Compound	Symmetry	System	measured	Method	Result
magnesium metagermanate (MgGeO3)	No. 12	-	MgGeO3 (R-3): linear thermal expansion coefficient 7.77 10⁻⁶/K (333 K, X-ray powder diffraction); MgGeO3 (phase not stated): standard entropy 70.5 J/(mol K) (298 K)	PET-OMAD-S (machine-learned potential)	lowest optical phonon at the zone centre (negative if imaginary) 128.8 cm⁻¹; mean linear thermal expansion coefficient at 300 K 9.610 10⁻⁶/K; mean Grüneisen parameter at 300 K 1.232; heat capacity at constant pressure at 300 K 91.20 J/(mol K); entropy at 298.15 K 80.90 J/(mol K)
RuNi3Ge2	No. 26	-	-	DFT-r2SCAN	energy above hull 16 meV/atom; cohesive energy 4.91 eV/atom; states at Fermi level 0.39 per eV per atom; unenhanced Sommerfeld coefficient 5.52 mJ/(mol K²); density 9.52 g/cm³
Sn2Cu3Rh6Si	No. 71	-	-	PBEsol+DMFT	electronic heat capacity coefficient γ 13.68 mJ/(mol K²)
TlDySe2	R-3m	-	-	r2SCAN+rVV10	vibrational entropy (50 K) 38.4 J/(mol K); vibrational entropy (100 K) 86.0 J/(mol K); vibrational entropy (200 K) 147.6 J/(mol K); vibrational entropy (298 K) 186.0 J/(mol K); vibrational entropy (600 K) 255.2 J/(mol K); vibrational entropy (1000 K) 305.6 J/(mol K)
CoGdGe3	No. 42	-	-	PBEsol+DMFT	electronic heat capacity coefficient γ 4.100 mJ/(mol K²)
PaNa4O5	No. 87	-	-	DFT-r2SCAN	energy above hull 40 meV/atom; cohesive energy 4.87 eV/atom; states at Fermi level 0.51 per eV per atom; unenhanced Sommerfeld coefficient 12.0 mJ/(mol K²); density 5.05 g/cm³; formation energy with spin-orbit coupling -2.422 eV/atom
InBi3S6	No. 11	-	-	r2SCAN+rVV10, harmonic	ratio of the lowest phonon gap's upper edge to its lower (1 if there is no gap) by r2SCAN 1; zero-point energy by r2SCAN 30.3 meV per atom; vibrational entropy at 298 K by r2SCAN 368 J/(mol K)
TiV4Fe5	P4/mmm	-	-	DFT-r2SCAN	energy above hull 45 meV/atom; cohesive energy 4.76 eV/atom; states at Fermi level 0.74 per eV per atom; unenhanced Sommerfeld coefficient 17.5 mJ/(mol K²); density 6.87 g/cm³
CsCl-type cobalt monosilicide (CoSi)	No. 221	-0.5% [111] uniaxial strain	unstrained CoSi (P213): Sommerfeld coefficient 1.3 mJ/(mol K²)	PBEsol+DMFT	electronic heat capacity coefficient γ 6.482 mJ/(mol K²)
double perovskite barium magnesium tungstate (Ba2MgWO6)	No. 225	-	linear thermal expansion coefficient 12 10⁻⁶/K (cubic perovskite, 298 to 1473 K)	DFT-PBEsol	lowest optical phonon at the zone centre (negative if imaginary) 117.5 cm⁻¹; mean linear thermal expansion coefficient at 300 K 10.31 10⁻⁶/K; mean Grüneisen parameter at 300 K 1.667; heat capacity at constant pressure at 300 K 202.7 J/(mol K); entropy at 298.15 K 224.2 J/(mol K)
AgZnAl2	R-3m	-	-	DFT-r2SCAN	energy above hull 28 meV/atom; cohesive energy 2.88 eV/atom; states at Fermi level 0.26 per eV per atom; unenhanced Sommerfeld coefficient 2.44 mJ/(mol K²); density 5.91 g/cm³
Sc5Rh2Ga5	Immm	-	-	DFT-r2SCAN	energy above hull 35 meV/atom; cohesive energy 4.57 eV/atom; states at Fermi level 0.72 per eV per atom; unenhanced Sommerfeld coefficient 20.3 mJ/(mol K²); density 6.00 g/cm³